DFT results

cubic Gd₂RhPd₃Sn₂ (space group No. 224) was studied in DFT-PBE, where its volume equals 20 Å³ per atom.

monoclinic K₂Mn₃SnAs₄ (space group No. 8) was studied in r²SCAN+rVV10, where its volume equals 25 Å³ per atom.

vulcanite copper monotelluride (space group No. 59) was studied in DFT-r2SCAN, where its volume equals 24 Å³ per atom. When CuTe (Pmmn) is measured, the volume is 21.37 Å³/atom (diffraction).

tetragonal beryllium hydride (space group No. 122) was studied in DFT-r2SCAN, where its volume equals 8 Å³ per atom. As measured, BeH2 (Ibam) has a volume of 8.09 Å³/atom (diffraction).

Within DFT-r2SCAN, cubic manganese hexafluorozirconate is found to have a volume of 17 Å³ per atom.

Within DFT-r2SCAN, MnFeNiAs (space group Cmcm) is found to have a volume of 14 Å³ per atom.

Within DFT-PBE, zinc-blende aluminum antimonide is found to have a volume of 30 Å³ per atom. In the lab, AlSb (F-43m) shows a volume of 28.86 Å³/atom (diffraction).

ZrTa2C3 (space group I4/mmm) was studied in DFT-r2SCAN, where its volume equals 12 Å³ per atom.

Co2GeSi (space group P21) (+2% uniaxial strain along [100]) was studied in CHGNet 0.3.0+D3(BJ) (machine-learned potential), where its volume equals 11 Å³ per atom.

Within DFT-r2SCAN, triclinic Ni₃Ir₅Al₃Si₅ (space group No. 1) is found to have a volume of 13 Å³ per atom.

Within r²SCAN+rVV10, tetragonal Na₃Mn₃BiP₂ (space group No. 129) is found to have a volume of 21 Å³ per atom.

Cd2Ga5As5I4 (space group Imm2) was studied in r²SCAN+rVV10, where its volume equals 29 Å³ per atom.

CsCl-type MgPd (space group Pm-3m) (+1% biaxial strain in the (001) plane) was studied in MS2, where its volume equals 15 Å³ per atom. Measurements on unstrained MgPd (Pm-3m) find a volume of 15.19 Å³/atom (diffraction).

tetragonal ThPd₂ (space group No. 139) was studied in r²SCAN+rVV10, where its volume equals 21 Å³ per atom.

trigonal CaZn₂P₂ (space group No. 164) (-1% uniaxial strain along [0001]) was studied in DFT-r2SCAN, where its volume equals 19 Å³ per atom. Experimentally, unstrained CaZn2P2 (P-3m1) has a volume of 19.31 Å³/atom (diffraction).

Within PBE+rVV10L, zinc-blende GaP (space group F-43m) is found to have a volume of 21 Å³ per atom. In the lab, GaP (F-43m) shows a volume of 20.24 Å³/atom (diffraction).

wurtsalt ZnZrN2 (space group P3m1) was studied in DFT-HSE06, where its volume equals 12 Å³ per atom.

Within r²SCAN+rVV10, cubic BaMg₂F₆ (space group No. 225) is found to have a volume of 14 Å³ per atom.

Within DFT-PBEsol, hexagonal LaCd₂ (space group No. 191) is found to have a volume of 25 Å³ per atom.

trigonal Rb₂PtGe₂ (space group No. 164) was studied in SevenNet-l3i5+D3(BJ) (machine-learned potential), where its volume equals 40 Å³ per atom.

Within DFT-PBEsol, monoclinic ordered Ge₀.₂₅Si₀.₇₅ (space group No. 5) (-4.5% biaxial strain in the (001) plane) is found to have a volume of 21 Å³ per atom.

Within DFT-r2SCAN, HfNi3H4 (space group P63mc) is found to have a volume of 8 Å³ per atom.

In3GaP4 (space group R3m) was studied in DFT-PBEsol, where its volume equals 24 Å³ per atom.

tetragonal NaPd₃H₂ (space group No. 123) was studied in DFT-r2SCAN, where its volume equals 11 Å³ per atom.

monoclinic KNbOBr₄ (space group No. 5) was studied in r²SCAN+rVV10, where its volume equals 27 Å³ per atom.

trigonal ZrHg₃Cd₅ (space group No. 157) was studied in r²SCAN+rVV10, where its volume equals 22 Å³ per atom.

Within r²SCAN+U, triclinic V₂O₃F₃ (space group No. 1) is found to have a volume of 16 Å³ per atom.

Within DFT-PBE, monoclinic KCrP₂S₇ (space group No. 5) is found to have a volume of 25 Å³ per atom. Experiment gives it a volume of 23.16 Å³/atom (diffraction).

Within r²SCAN+rVV10, monoclinic LiCrSnSe₄ (space group No. 10) is found to have a volume of 22 Å³ per atom.

Within DFT-PBEsol, rhombohedral TaWMoC₂ (space group No. 160) is found to have a volume of 12 Å³ per atom.

orthorhombic VOsP (space group No. 62) was studied in DFT-r2SCAN, where its volume equals 13 Å³ per atom.

Within HSE06+D3, KZnHF2 (space group P4/mmm) is found to have a volume of 12 Å³ per atom.